Simulation summary

PBEsol+DMFT gives CaNi2As2 (space group P4/nmm) (-3% biaxial strain in the (001) plane) an electronic heat capacity coefficient γ of 8.515 mJ/(mol K²). In experiments on CaNi2As2 (I4/mmm), the Sommerfeld coefficient is 9.3 mJ/(mol K²) (from 2 to 10 K, from the heat capacity, on a single crystal).
PBEsol+DMFT gives a (110)-oriented ordered Fe2Ga0.5Al2.5 surface (space group P4/mmm, no. 123) (film 4.1 angstroms in thickness) an electronic heat capacity coefficient γ of 78.75 mJ/(mol K²).
PBEsol+DMFT predicts that Co6PtPd (space group Cm) has an electronic heat capacity coefficient γ of 144.40 mJ/(mol K²).
PBEsol+DMFT gives VRu2 (space group Immm, no. 71) an electronic heat capacity coefficient γ of 12.363 mJ/(mol K²).
PBEsol+DMFT gives Ti3RuCoCu (space group I4/mmm) (-0.75% biaxial strain in the (001) plane) an electronic heat capacity coefficient γ of 22.506 mJ/(mol K²).
PBEsol+DMFT gives PtPdSb4 (space group P4/mmm) an electronic heat capacity coefficient γ of 4.686 mJ/(mol K²).
PBEsol+DMFT gives IrRh2Ni5 (space group I4/mmm, no. 139) an electronic heat capacity coefficient γ of 55.528 mJ/(mol K²).
PBEsol+DMFT predicts that Zr2VN (space group Immm, no. 71) has an electronic heat capacity coefficient γ of 13.104 mJ/(mol K²).
PBEsol+DMFT gives Ni2AgSi (space group P4/mmm) an electronic heat capacity coefficient γ of 4.156 mJ/(mol K²).
PBEsol+DMFT predicts that BaSrAgCuO4 (space group Pmmm, no. 47) ([100]–[001] shear strain: +2.4%) has an electronic heat capacity coefficient γ of 2.216 mJ/(mol K²).
PBEsol+DMFT predicts that Co3Ni (space group Pm-3m, no. 221) has an electronic heat capacity coefficient γ of 81.20 mJ/(mol K²).
PBEsol+DMFT gives HfLiNi (space group I4mm, no. 107) an electronic heat capacity coefficient γ of 3.324 mJ/(mol K²).
PBEsol+DMFT predicts that copper monoselenide (CuSe) (space group C2/m, no. 12) has an electronic heat capacity coefficient γ of 1.788 mJ/(mol K²).
PBEsol+DMFT predicts that IrRhZnAl (space group F-43m) has an electronic heat capacity coefficient γ of 2.480 mJ/(mol K²).
PBEsol+DMFT gives Ti2H3Br3 (space group Amm2) an electronic heat capacity coefficient γ of 30.320 mJ/(mol K²).
PBEsol+DMFT predicts that HfTaRu2 (space group Fm-3m, no. 225) has an electronic heat capacity coefficient γ of 9.056 mJ/(mol K²).
PBEsol+DMFT predicts that La3Ni2N6 (space group I4/mmm, no. 139) (at 1.5 GPa) has an electronic heat capacity coefficient γ of 9.68 mJ/(mol K²).
PBEsol+DMFT gives a (110)-oriented LaTa2Fe3 surface (space group P4/mmm, no. 123) (film 8.6 angstroms in thickness) an electronic heat capacity coefficient γ of 49.266 mJ/(mol K²).
PBEsol+DMFT gives HfCo4Zn (space group F-43m, no. 216) an electronic heat capacity coefficient γ of 38.694 mJ/(mol K²).
PBEsol+DMFT gives Zr3Pd4P4 (space group I-42m, no. 121) an electronic heat capacity coefficient γ of 3.88 mJ/(mol K²).
PBEsol+DMFT gives CoNi3SiGe (space group P-6m2) an electronic heat capacity coefficient γ of 13.812 mJ/(mol K²).
PBEsol+DMFT predicts that MgPtNiAl (space group F-43m, no. 216) has an electronic heat capacity coefficient γ of 5.364 mJ/(mol K²).
PBEsol+DMFT gives ordered Hf0.5Ti0.5In0.5Al0.5 (space group P4mm, no. 99) an electronic heat capacity coefficient γ of 5.204 mJ/(mol K²).
PBEsol+DMFT gives a (0001) film of TaNb2Co9 (about 12 Å thick (on the ordered crystal's own axes), with Al for the outermost Co) an electronic heat capacity coefficient γ of 41.52 mJ/(mol K²).